Compound  Space group  expt.  Theory  Result
orthorhombic perovskite sodium iron trifluoride  -  ordered moment 4.246 μB (for Fe, 2 K, neutron powder diffraction)  r2SCAN+rVV10  maximum local magnetic moment 3.38 Bohr magnetons; spontaneous magnetization 0.00 T; lowest energy among non-FM spin configurations, referenced to FM -41 meV per magnetic atom
Cr2V2O7  P-1  -  r2SCAN+U  maximum local magnetic moment 2.40 Bohr magnetons; spontaneous magnetization 0.85 T; lowest energy among non-FM spin configurations, referenced to FM 4.3 meV per magnetic atom
La2MgFeO6  I4/m  -  PBE  maximum local magnetic moment 1.56 Bohr magnetons; spontaneous magnetization 0.20 T; spin polarization ratio at the Fermi energy (absolute value) 100 %; lowest energy among non-FM spin configurations, referenced to FM 12 meV per magnetic atom
CuVCl3  P63/m  -  r2SCAN+rVV10  maximum local magnetic moment 2.37 Bohr magnetons; spontaneous magnetization 0.00 T; lowest energy among non-FM spin configurations, referenced to FM -144 meV per magnetic atom
LiCrO2 (lithium chromium oxide)  Fd-3m  LiCrO2 (R-3m): ordered moment 2.68 μB (for Cr, give or take 0.13)  PBE+U  maximum local magnetic moment 2.44 Bohr magnetons; spontaneous magnetization 0.00 T; lowest energy among non-FM spin configurations, referenced to FM -35 meV per magnetic atom
AlV2O4  I41/amd  -  r2SCAN+U  maximum local magnetic moment 1.82 Bohr magnetons
NaTcCl6  R-3  -  r2SCAN+rVV10  maximum local magnetic moment 1.52 Bohr magnetons; spontaneous magnetization 0.12 T; spin polarization ratio at the Fermi energy (absolute value) 100 %; lowest energy among non-FM spin configurations, referenced to FM 48.8 meV per magnetic atom
TiVP2  Pnnm  -  r2SCAN  maximum local magnetic moment 1.45 Bohr magnetons; spontaneous magnetization 0.00 T; spin polarization ratio at the Fermi energy (absolute value) 0.0 %; lowest energy among non-FM spin configurations, referenced to FM -79 meV per magnetic atom